Calculated properties

[r²SCAN] CaRhPtAl5 in Imm2: 3d-projected local density of states at the Fermi level per eV per calcium atom = 0.30, 4d-projected local density of states at the Fermi level per eV per rhodium atom = 0.43, 5d-projected local density of states at the Fermi level per eV per platinum atom = 0.21, 3p-projected local density of states at the Fermi level per eV per aluminum atom = 0.37
[r²SCAN] NbCrGe in P-62m, #189, dilute Au dopant (remark: it replaces Cr; with a chemical potential of 0.0 eV for the replaced atom): heat of solution with respect to the pure elemental solute = 0.60 eV
[r2SCAN+U] CaVSi2O6 in C2/c, #15, T = 600 K: lattice thermal conductivity along the a axis within a single 100 nm grain = 3.1 W/(m·K), single-grain lattice thermal conductivity κl (b axis, 100 nm grain) = 2.7 W/(m·K), grain-interior phonon thermal conductivity parallel to c at 100 nm grain size = 5.2 W/(m·K)
[DD-r2SCANH] Fr6Se2IBr in P-6m2, #187, -2% (0001) biaxial strain: theoretical bandgap = 3.44 eV
[DD-RSH-CAM] ordered Mg0.2Cd0.8Te in I-4m2, #119, V_Te center, Wyckoff site 2c, atomic coordinates 0, 0.5, 0.25 (remark: further charges may be stable): (2+/0) level relative to the valence band maximum = 1.25 eV, (2+/0) level's depth below the conduction band minimum = 1.06 eV, (0/2−) level relative to the valence band maximum = 2.03 eV, (0/2−) level's depth below the conduction band minimum = 0.27 eV
[HSE06 + SOC] Sn2Sb2Te4S in P-3m1: c-axis Seebeck coefficient αc (undoped, T = 300 K) = 120 μV/K, c-axis Seebeck coefficient αc (undoped, T = 600 K) = 161 μV/K
[HSE06 + SOC] Sr3InP3 in Pnma, #62, hole carriers: maximum power factor per unit relaxation time (PF/τ) at room temperature = 4.6 ×10¹⁰ W/(m K² s), maximum power factor per unit relaxation time (PF/τ) at 600 K = 12 ×10¹⁰ W/(m K² s), maximum power factor per unit relaxation time (PF/τ) at 900 K = 22 ×10¹⁰ W/(m K² s)
[r2SCAN+U+rVV10] CsTlCuCl6 in C2, #5: magnetic polarization J = 0.041 T
[HSE06, as a correction to r2SCAN+rVV10] K2NbF6 in P-3m1, (01-11) surface: surface IP (HSE06) = 5.04 eV, EA (HSE06, most stable surface) = 2.62 eV
[r²SCAN] Ti2NbGeSi5 in C2: V/N = 14.5 Å³ per atom
[r2SCAN + SOC] TlPbVO5 in C2/c, #15: SOC-induced valence-band spin splitting = 0.00 meV, spin-splitting parameter α of the valence band = 0.00 eV Å, spin splitting of the conduction band = 0.00 meV, spin-splitting parameter α of the conduction band = 0.00 eV Å
[r²SCAN] L12 LaPd3: highest lattice vibrational frequency = 159 1/cm, average phonon frequency ⟨ω⟩ = 108 1/cm, ΘD from the first moment of the phonon DOS = 206 K, widest gap in the phonon density of states = 0 1/cm, zero-point vibrational energy (ZPVE) = 20.0 meV per atom, specific heat capacity at constant volume cV (T = 298 K) = 0.213 J g⁻¹ K⁻¹
[a learned potential] amorphous La51Al37Si12 oxide: ρ_mass = 4.793 g/cm³, number density of atoms = 67.688 atoms/nm³, mean coordination number (CN) of cations = 5.597
[HSE] AgCdGaTe3 in I-42d, #122: theoretical minimum direct energy gap = 1.20 eV
[HSE] TaSbO4 in P-1: theoretical bandgap = 3.74 eV [measured: TaSbO4 (phase not stated): band gap 3.7 eV (powder)]
[r2SCAN+rVV10 with HSE06 band edges] YOF(0001) with an In2Si2O7(110) overlayer: valence band offset of In2Si2O7 with respect to YOF = -0.929 eV, conduction band offset of In2Si2O7 with respect to YOF = -2.81 eV
[r²SCAN] MgP4O11 in P21/c, #14: shear modulus of elasticity = 28.1 GPa, Young's modulus of elasticity = 70.1 GPa, Poisson ratio (ν) = 0.25, mass per unit volume = 2.58 g/cm³, bulk modulus B = 42.0 GPa, universal anisotropy index A^U = 1.4
[r²SCAN] CaYPd4In2 in P-6m2, W substituting for Ca, 1 in 4: substitution energy = 4.01 eV
[r2SCAN+rVV10] P-4m2 HgCdTe2(100) [zincblende (110)] on P-4m2 CdZnTe2(100) [zincblende (110)], fit 3: work of separation (WoS) = 0.78 J/m2, closest approach of atoms across the junction = 2.63 angstrom, interface dipole potential step = -0.23 eV
[r²SCAN] P in place of Si at the interface of C54-TiSi2(111) on Si(001), 0.56×10¹⁴ per cm² (remark: the reference site may not be converged; an idealized interface; this method failed its lab check): impurity energy at the interface relative to the Si interior = -1.02 eV, energy change on moving the dopant from bulk C54-phase TiSi2 to the interface = -0.29 eV
[r²SCAN] Hf2Co4P3 in P-62m, #189: normalized volume derivative of the magnetic moment, (V/M)(dM/dV) = 5.41, bulk modulus B = 225 GPa
[r²SCAN] MgAl2Se4 in I-42m, -1.5% biaxial strain in the (001) plane: theoretical bandgap = 2.74 eV
[r2SCAN+U] La4MgMo2O12 in P-1, #2: energy above the hull (EAH) = 46 meV per atom, mass per unit volume = 6.17 g/cm³
[r²SCAN] ordered Sr0.5Ca0.5Au in P4/mmm, #123: density of states at the Fermi level with spin-orbit coupling = 0.71 per eV per atom
[r2SCAN+rVV10] C2Cl6 in Pnma, #62: conduction-band effective mass along b = 1.3 m₀, effective mass of electrons along the crystallographic c axis = 2.9 m₀, effective mass of electrons along the crystallographic a axis = 6.4 m₀
[r2SCAN+rVV10] KScSnBr6 in P-31c: K 3p orbital occupancy per atom = 6.0, occupied K 3p band centre relative to the VBM = -12.68 eV, Sc 3d orbital occupancy per atom = 1.5, Sn 5s orbital occupancy per atom = 2.0, occupied Sn 5s band centre relative to the VBM = -4.67 eV, Sn 5p orbital occupancy per atom = 1.4
[r2SCAN with HSE06 band edges] MoSi2/GaSb(001) Schottky contact (remark: this method failed a lab check: a barrier's change between two contacts on one III–V crystal; this method failed a lab check: a barrier's change between two nitrides or other such compounds on Si or Ge): barrier height ΦBn = 0.52 eV, barrier height ΦBp = 0.02 eV
[r2SCAN+rVV10] GdI3 in C2/m, #12: TN = 1.8 K, MFA critical temperature Tc = 3.7 K, Curie–Weiss temperature = -4.3 K, bandwidth of spin-wave excitations = 0.28 meV, max. magnon speed = 0.13 km/s, slowest magnon speed = 0.04 km/s
[rev-vdW-DF2] TaS2 in R3m, #160: formation enthalpy = -1.12 eV per atom [measured: TaS2 (P63/mmc): formation enthalpy -354 kJ/mol, or -1.223 eV/atom (powder, Kubaschewski's thermochemical tables)]
[r²SCAN] SmZn12 in I4/mmm, #139: bare Drude plasma energy = 5.80 eV, minimum unscreened ħω_p over polarizations = 5.02 eV, position of the lowest plasmon resonance = 12.34 eV, fraction of incident sunlight absorbed by an opaque specimen = 32 %, visible transmittance T_vis at a film thickness of 10 nm = 10 %, hyperbolic spectral bandwidth Δ(ħω) = 0.00 eV
[r²SCAN] Pd3Pb2Te in Cmcm, #63: K0 = 93 GPa
[MACE-MPA-0+D3(BJ) (machine-learned potential)] Ga6TeSe2S3 in P3m1, #156: formation enthalpy = -0.58 eV per atom